DFT (r2SCAN) gives Fe2Rh9Zn [P4/mmm] an orbital-resolved DOS at E_F for Fe 3d (eV⁻¹ per Fe atom) of 0.45, an orbital-resolved DOS at E_F for Rh 4d (eV⁻¹ per Rh atom) of 0.92 and an orbital-resolved DOS at E_F for Zn 3d (eV⁻¹ per Zn atom) of 0.028.
r2SCAN+U gives low-temperature 4H-strontium manganite(110) (Sr-terminated, with O beneath) a Δz of surface Sr (positive away from the slab center) of -0.26 angstrom.
HSE06 with spin–orbit coupling predicts that p-type transport in Sn₃As₂S₆ [P-3, No. 147] has a Seebeck coefficient at 900 K and a carrier concentration of 1e+18 cm⁻³ of 296 μV K⁻¹, a Seebeck coefficient at 900 K and a carrier concentration of 1e+19 cm⁻³ of 266 μV K⁻¹ and a Seebeck coefficient at 900 K and a carrier concentration of 1e+20 cm⁻³ of 108 μV K⁻¹.
r2SCAN+rVV10 predicts that Im-3m Ta(110) on Pnma Ni2Si(101) has a work of separation of 4.94 J/m^2, a shortest nearest-neighbour distance across the interface of 2.38 angstrom and a contact potential V_c of -0.06 eV.
DFT (r2SCAN) predicts that SrMg5 [Pmma] has an elastic shear modulus of 13 GPa and a Young's modulus of 35 GPa.
DFT (r2SCAN) predicts that ZnB9N [R-3m] has an incompressibility of 217 GPa.
DFT (r2SCAN) predicts that Hf₆CoPt₂ [Amm2, No. 38] has a CIE L* of 77, a CIELAB a* (+ red, − green) of 1, a CIELAB b* of 2 and a C* of 2.
PBEsol+SOC gives RbNaMoF₆ [P312, No. 149] a maximum local spin moment of 1.667 Bohr magnetons and a maximum magnitude of the site-projected orbital moment of 0.338 Bohr magnetons.
DFT (LDA) predicts that LaTi₂SnC [P4/mmm, No. 123] has a D(E) averaged from about 0.2 eV below to about 0.2 eV above E_F of 1.095 states/eV per atom, a DOS spin polarization near E_F of 1.40 % and a maximum local spin moment of 0.382 Bohr magnetons.
DFT (PBEsol) gives a neutral missing silicon atom (site 2 of 6) in SnSi₆C₂Ge₅ [P1, No. 1] (supercell size: 28 atoms) a D(E) averaged from about 0.4 eV below to about 0.4 eV above E_F of 0.232 states/eV per atom.
DFT (r2SCAN) gives Ca₄PdAg₂ [R-3m, No. 166] a R(450 nm) of 50 %, a R(550 nm) of 66 %, a R(633 nm) of 68 % and a R(650 nm) of 69 %.
DFT (r2SCAN) gives BaNi₃Se₄ [P2₁/c, No. 14] (remark: the magnetic order is undecided) a largest local moment of 0.80 Bohr magnetons, a magnetization of 0.03 T and an abs(P(E_F)) of 7 %.
DFT (r2SCAN) predicts that MoSi2-type Zr₂Pd [I4/mmm, No. 139] has a D(E) averaged from about 0.2 eV below to about 0.2 eV above E_F of 0.644 states/eV per atom and a Fermi velocity averaged over the Fermi surface of 4.476 10⁵ m/s.
DFT (r2SCAN) predicts that Ag₂InBSe₄ [I-4, No. 82] has a m_h* (ab plane) of 0.70 m₀ and a c-axis hole mass m_h,c of 1.5 m₀.
DFT (r2SCAN) gives Ba₄CaMg(101) [P4/mmm, No. 123] (Ba-terminated, with Ba and CaMg beneath) a Δz of surface Ba (positive away from the slab center) of -0.08 angstrom.
r2SCAN+rVV10 predicts that La4N2Te3 [C2/m] (at 300 K) has a median heat-carrier speed in the most thermally conductive direction of 1.2 km s⁻¹ and a median phonon lifetime (heat-carrying modes, κ_max direction) of 7.5 ps.
DFT (PBEsol) predicts that LaY₂TiO [P4/mmm, No. 123] has an incompressibility of 78 GPa.
vdW-DF3-opt2 gives CoF2 [P42/mnm] an incompressibility of 112 GPa. In experiments on CoF2 (P42/mnm), the bulk modulus is 108.7 GPa.
DFT (r2SCAN) predicts that KNaCu₂S₂ [Pnnm, No. 58] has a volume per atom of 19.8 Å^3/atom.
DFT (r2SCAN) predicts that the (11-1) surface of Tb2Ir2Be [C2/c] has a work function Φ of 3.16 eV.
DFT (r2SCAN) gives Ti2Pt3Ag [Pmm2] a volume per atom of 15.9 Å^3/atom.
DFT (r2SCAN) predicts that Cu3SiS4 [I-42m] has a spectral width of the indefinite-permittivity range of 0.00 eV and an interband ε_2 averaged over 800–2500 nm of 4.6.
r2SCAN shifted to the HSE06 gap predicts that DyHfF₇ [P2₁, No. 4] has a long-wavelength refractive index of 1.47, an optical permittivity ε_opt of 2.16, a refractive index at 589 nm of 1.48, a Δn(λ → ∞) of 0.013, a birefringence value (Δn) at λ = 589 nm of 0.013 and a ν_d of 94.
r2SCAN+U predicts that BiMn₂O₂(AsO₄) [Pnma, No. 62] has a ΔE to next VB (same spin) of 0.03 eV.